[DFT-r2SCAN] HfCoIrGa (space group F-43m): shear modulus G = 75.4 GPa, Young's modulus of elasticity = 201 GPa, Poisson's ratio = 0.33, density ρ = 14 g/cm³, incompressibility K = 199 GPa, universal anisotropy index A^U = 0.54
[r²SCAN+rVV10] In4 P6 S18 (space group P21/c, #14): shear modulus G = 17.4 GPa, Young's modulus of elasticity = 43.3 GPa, Poisson's ratio = 0.24, density ρ = 3.23 g/cm³, incompressibility K = 23.8 GPa, universal anisotropy index A^U = 3.7; vs observed: density = 3.24 g/cm³ (low-temperature monoclinic, single crystal)
[DFT-r2SCAN] Ti4ZnB4 (space group Immm): shear modulus G = 173 GPa, Young's modulus of elasticity = 400 GPa
[r²SCAN+rVV10] O7 Sr2 Ta2 (space group Fd-3m, #227): shear modulus G = 105 GPa, Young's modulus of elasticity = 262 GPa
[r²SCAN+rVV10] Ba2 K3 Pa1 S6 (space group C2/m, #12): shear modulus G = 19.6 GPa, Young's modulus of elasticity = 49.3 GPa, Poisson's ratio = 0.25, density ρ = 3.75 g/cm³, incompressibility K = 32.5 GPa, universal anisotropy index A^U = 0.36
[DFT-r2SCAN] Ir3 Ni1 Sc2 Si4 (space group P-4m2, #115): shear modulus G = 57.6 GPa, Young's modulus of elasticity = 157 GPa, Poisson's ratio = 0.36, density ρ = 9.09 g/cm³, incompressibility K = 184 GPa, universal anisotropy index A^U = 0.34
[r²SCAN+U] NiO (space group P63/mmc): shear modulus G = 93 GPa, Young's modulus of elasticity = 243 GPa; vs observed: NiO (Fm-3m): shear modulus = 84 GPa (298 K, fully dense), Young's modulus = 231.9 GPa (single crystal, 298 K)
[DFT-r2SCAN] Cu5In2Ga3S10 (space group I-4): shear modulus G = 34 GPa, Young's modulus of elasticity = 88 GPa
[DFT-r2SCAN] Ag1 Pt2 W1 (space group P4/mmm, #123): shear modulus G = 89.9 GPa, Young's modulus of elasticity = 236 GPa, Poisson's ratio = 0.31, density ρ = 18 g/cm³, incompressibility K = 210 GPa, universal anisotropy index A^U = 0.37
[DFT-r2SCAN] As4 La2 Ni3 Pd1 (space group P-4m2, #115): shear modulus G = 53.2 GPa, Young's modulus of elasticity = 139 GPa, Poisson's ratio = 0.31, density ρ = 8.08 g/cm³, incompressibility K = 122 GPa, universal anisotropy index A^U = 0.11
[DFT-r2SCAN] Ga1 Ir1 Ni1 (space group C2/m, #12): shear modulus G = 85.6 GPa, Young's modulus of elasticity = 228 GPa, Poisson's ratio = 0.33, density ρ = 13.8 g/cm³, incompressibility K = 229 GPa, universal anisotropy index A^U = 1.1
[DFT-r2SCAN] Li3SbS3 (space group Pna21): shear modulus G = 17.2 GPa, Young's modulus of elasticity = 43.1 GPa, Poisson's ratio = 0.25, density ρ = 2.88 g/cm³, incompressibility K = 27.7 GPa, universal anisotropy index A^U = 0.36